* LaBaKI6 (P312): DFT (r2SCAN) formation energy -1.8 eV/atom
* thorium oxide sulfide (ThOS) (P4/nmm): DFT (r2SCAN) effective mass of electrons 0.52 m_0
* KTeF5 (I4mm): PBE0 formation energy -2.4 eV/atom
* HSQ (H2Si2O3) (Fdd2): DFT (r2SCAN) volume 14 Å3/atom [measured: H2Si2O3 (R-3): volume 12.80 Å³/atom (29 K, diffraction)]
* Bi2Sr2O2Se3 (C2/m): hybrid DFT (HSE06) computed band gap 1.7 eV
* SnGaSrH (P3m1): HSE06@PBE computed minimum direct band gap 1.118 eV
* Bi3O2S2Cl (I4mm): hybrid DFT (HSE06) computed band gap 1.2 eV
* Pd3Ca (Pm-3m): DFT-PBEsol formation energy -0.5 eV/atom